Crystal & Space group & Method & Result & measured \\
\hline
Co-åkermanite (CoCa$_2$Si$_2$O$_7$) & - & r2SCAN+U & Néel point 6.7 K; T$_{ord}$ (mean field) 13 K; paramagnetic Curie–Weiss temperature -13 K; magnon bandwidth 2.3 meV; maximum spin wave speed c$_{max}$ 1.3 km/s; lowest magnon velocity 0.15 km/s & Néel temperature = 6 K \\
hexagonal AlZnCe$_3$S$_7$ & P6$_3$, hexagonal & r²SCAN & S 3p orbital occupancy per atom 4.7; mean energy of the filled sulfur 3p states measured from the valence band edge -3.12 eV & - \\